Simulation summary

Crystal & Space group & System & Functional & Remark & Result & experiment \\
\hline
K$_2$CuAs & Cmcm & - & r2SCAN+rVV10 and r2SCAN & - & Fröhlich coupling constant α for electrons 1.34; e⁻ polaron binding energy 24 meV; polaron mass for electrons 0.52 m_0; α$_h$ 2.72; polaron binding energy for holes 50 meV; m$_{pol}$ (holes) 3.4 m_0 & - \\
Zn$_3$NiO$_4$ & Cmmm & - & DFT-r2SCAN & not the ground state & bulk elastic modulus 199 GPa & - \\
SrYCuSe$_3$ & Cmcm & - & r2SCAN + spin-orbit coupling & - & undoped thermopower at 600 K with ∇T along a -435 uV/K; undoped thermopower at 900 K with ∇T along a -362 uV/K; intrinsic Seebeck coefficient along the b axis at 600 K -461 uV/K; intrinsic Seebeck coefficient along the b axis at 900 K -360 uV/K & - \\
Th$_7$Ir$_3$ & P6$_3$mc & - & DFT-r2SCAN & - & unscreened Drude plasma energy 2.00 eV; smallest eigenvalue of the unscreened plasma frequency tensor 1.91 eV; lowest-energy plasmon 13.38 eV; plasmonic figure of merit −ε′/ε″ at 633 nm 0.65; solar absorptivity of the opaque material 30 %; fraction of daylight transmitted by a 10-nm-thick film 22 % & - \\
As$_2$O$_2$Cl$_6$ & P2$_1$/c & - & r2SCAN+rVV10 & - & single-crystal elastic constant C44 9.8 GPa; single-crystal elastic constant C55 6.6 GPa; single-crystal elastic constant C66 6.8 GPa; single-crystal elastic constant C15 2.6 GPa; single-crystal elastic constant C25 -1.0 GPa; single-crystal elastic constant C35 0.4 GPa & - \\
Ti$_3$Se & I$\bar{4}$ & - & DFT-r2SCAN & - & average partial charge on titanium by Bader partitioning 0.59 e; average partial charge on selenium by Bader partitioning -1.77 e & - \\
YbRu$_2$Ge$_2$ & I4/mmm & (100) facet, t$_{film}$ = 8.4 Å & DFT (LDA) & doubtful & density of electronic states g(E) within roughly 0.2 eV on either side of the Fermi level 0.621 states/eV per atom & - \\
Ca$_2$VO$_4$Cl & Pbcm & - & DFT-r2SCAN & - & energy above the ground-state hull 0.0 meV atom⁻¹; cohesive energy E$_c$ 5.77 eV per atom; mass per unit volume 3.09 g/cc & density = 3.06 g/cm³ (spodiosite type, orthorhombic, directly measured density) \\
Pr2PtO4 & Cmce & - & DFT-r2SCAN & 4f levels left out & calculated E$_g$^dir 0.88 eV; calculated band gap including spin-orbit coupling 0.74 eV; calculated smallest direct gap including spin–orbit coupling (SOC) 0.74 eV & - \\
SrIr4Zn8 & I4/mmm & - & DFT-r2SCAN & - & density of states at the Fermi level with spin-orbit coupling 0.40 per eV per atom & - \\
Y$_2$Pt$_3$CuAl$_4$ & P$\bar{4}$m2 & - & DFT-r2SCAN & - & reflectivity at 450 nm 51 %; reflectivity at 550 nm 61 %; reflectivity at 633 nm 67 %; reflectivity at 650 nm 68 % & - \\
K$_2$NaYCl$_6$ & P2$_1$/c & - & r2SCAN+rVV10 & - & density of states effective mass for electrons 14 m_0; effective density of states at the conduction band edge at room temperature 1.3e+21 cm^-3; energy difference between the first and second conduction bands 0.00 eV; hole effective mass m$_p$* 16 m_0; valence band DOS mass 17 m_0; VB effective density of states at room temperature 1.8e+21 cm^-3 & - \\
C$_{11}$H$_{20}$Cl$_3$GaN$_2$ & P$\bar{1}$ & - & r2SCAN+rVV10 & - & energy above the ground-state hull 102 meV atom⁻¹; cohesive energy E$_c$ 4.30 eV per atom; mass per unit volume 1.61 g/cc & - \\
Nb2VPd12 & I4/m & - & SevenNet-0 (machine-learned potential) & - & arithmetic mean of the Voigt and Reuss shear moduli 36.68 GPa; E$_{VRH}$ 103.0 GPa; c$_{11}$ 211.7 GPa; c$_{12}$ 149.8 GPa; c$_{13}$ 169.2 GPa; c$_{33}$ 198.1 GPa & - \\
ordered W$_{0.25}$Mo$_{0.75}$N & P$\bar{3}$m1 & - & DFT-HSE06 & - & density of electronic states g(E) within roughly 0.2 eV on either side of the Fermi level 0.270 states/eV per atom; arithmetic mean of the Voigt and Reuss shear moduli 249.6 GPa; E$_{VRH}$ 621.3 GPa; c$_{11}$ 698.9 GPa; c$_{12}$ 248.7 GPa; c$_{13}$ 229.4 GPa & - \\
NbRuNiAl & F-43m & (110) surface, 10.7 Å film & DFT (LDA) & - & density of electronic states g(E) within roughly 0.2 eV on either side of the Fermi level 0.912 states/eV per atom & - \\
Cs$_3$(B$_{12}$H$_{12}$)Cl & R$\bar{3}$m & p-type conduction & r2SCAN + spin-orbit coupling & - & Seebeck coefficient S at T = 900 K and doping concentration 1e+18 cm⁻³ 825 uV/K; Seebeck coefficient S at T = 900 K and doping concentration 1e+19 cm⁻³ 627 uV/K; Seebeck coefficient S at T = 900 K and doping concentration 1e+20 cm⁻³ 428 uV/K; Seebeck coefficient S at T = 900 K and doping concentration 1e+21 cm⁻³ 226 uV/K & - \\
Co$_2$Mn$_{0.75}$Nb$_{0.25}$Ga & Fm$\bar{3}$m & configurationally random alloy & DFT-r2SCAN & - & E$_{mix}$ -4.0 meV atom⁻¹; regular-solution interaction parameter -0.086 eV per shared site; net spin moment m$_s$ 0.92 μ_B/atom; mass per unit volume 8.83 g/cc; volume in excess of the Vegard's law prediction 0.3 % & - \\
VZnBi & I4/mmm & - & PET-MAD-S 1.6 (machine-learned potential) & - & c$_{44}$ 45.13 GPa; isotropic Poisson ratio (VRH) 0.273; longitudinal acoustic velocity (polycrystalline average) 3.971 km s⁻¹; transverse elastic wave velocity in the polycrystal 2.220 km s⁻¹; Debye temperature from elastic wave velocities 274.7 K & - \\
Ca$_2$BrClF$_2$ & P4mm & T/K = 600 & r2SCAN+rVV10 & - & single-grain lattice thermal conductivity κ$_l$ (a axis, 100 nm grain) 2.0 W/m-K; lattice thermal conductivity along the b axis within a single 100 nm grain 2.0 W/m-K; lattice thermal conductivity κ$_L$ of an individual 100 nm crystallite along the c axis 0.79 W/m-K & - \\
CaRuCoSi2 & I-4m2 & - & LAK & - & density of electronic states g(E) within roughly 0.2 eV on either side of the Fermi level 0.541 states/eV per atom & - \\
Sr$_2$ZnBiP & P2$_1$/m & - & r2SCAN + spin-orbit coupling & The undoped crystal's own electrons and holes change the coefficient by 10 μV/K or more up to 10¹⁸ per cm³ at 600 K and up to 10¹⁹ at 900 K, and the second set's often at heavier doping and lower temperature too. Those values hang on the gap, and on giving electrons and holes the same relaxation time. r2SCAN usually makes a gap too narrow & Seebeck coefficient at zero doping and 300 K with 1/τ(E) ∝ DOS(E) 756 uV/K; Seebeck coefficient at zero doping and 600 K with 1/τ(E) ∝ DOS(E) 381 uV/K; Seebeck coefficient at zero doping and 900 K with 1/τ(E) ∝ DOS(E) 256 uV/K & - \\
RbBiTe$_2$ & R$\bar{3}$m & - & r2SCAN+rVV10 & - & energy above the ground-state hull 0.0 meV atom⁻¹; cohesive energy E$_c$ 2.82 eV per atom; mass per unit volume 5.97 g/cc; formation enthalpy with spin-orbit coupling -0.663 eV per atom & - \\
InTi$_3$N$_2$ & P6$_3$/mmc & partner: Cu(111) & r2SCAN+rVV10 & - & W$_{ad}$ on Cu(111) (r²SCAN+rVV10) 4.27 J/m2 & - \\
Hf$_5$Sn$_4$ & P6$_3$/mcm & - & DFT-r2SCAN & - & wavelength of the reflectance dip 480 nm; minimum reflectance of the dip 45 % & - \\
GePo$_3$O$_8$ & Ia$\bar{3}$ & - & DFT-HSE06 & - & total (electronic + ionic) dielectric constant 23.0 & - \\
Zr$_5$Si$_2$Sb & I4/mcm & - & DFT-r2SCAN & - & interband part of Im ε(ω) at a photon energy of 0.5 eV 67; interband part of Im ε(ω) at a photon energy of 0.75 eV 42; interband part of Im ε(ω) at a photon energy of 1 eV 26; interband part of Im ε(ω) at a photon energy of 1.25 eV 19; interband part of Im ε(ω) at a photon energy of 1.5 eV 19; interband part of Im ε(ω) at a photon energy of 2 eV 15 & - \\
AlAs$_{0.0625}$Sb$_{0.9375}$/GaSb heterostructure (substrate: GaSb(110)) & - & - & HSE06 + spin-orbit coupling & - & E$_c$(GaSb) - E$_c$(AlAs$_{0.0625}$Sb$_{0.9375}$) -0.413 eV; E$_v$(AlAs$_{0.0625}$Sb$_{0.9375}$) - E$_v$(GaSb) -0.475 eV; calculated energy gap of AlAs$_{0.0625}$Sb$_{0.9375}$ 1.481 eV; calculated energy gap of GaSb 0.593 eV & - \\
La$_{10}$Sn$_3$Sb$_3$ & P$\bar{6}$2m & 119Sn Mössbauer parameters & DFT-r2SCAN & - & tin isomer shift referenced to SnO$_2$ or CaSnO$_3$ 1.87 mm/s; Mössbauer quadrupole splitting of tin -0.63 mm/s; main component V$_{zz}$ of the EFG tensor at Sn 7.19 ×10²¹ V/m²; asymmetry parameter of the electric field gradient at Sn 0.63 & - \\
Ta$_3$NbW$_2$Mo$_2$ & I4mm & - & DFT-HSE06 & - & density of electronic states g(E) within roughly 0.4 eV on either side of the Fermi level 0.646 states/eV per atom; maximum zone-centre vibrational frequency of the computational cell 251.2 cm⁻¹; mixing enthalpy with respect to P4/mmm Ta$_2$WMo and P4/mmm Nb$_2$WMo -0.526 meV atom⁻¹ & - \\
LaLuP$_2$ & P4/mmm & - & PET-OMat-S (machine-learned potential) & - & volume per atom 24.6 Å^3/atom & - \\
orpiment (As$_2$S$_3$) & P2$_1$/c & - & r2SCAN+rVV10 & - & bulk elastic modulus 21 GPa & bulk modulus = 13.3 GPa (monoclinic alpha (orpiment), 300 K, high-pressure powder XRD) \\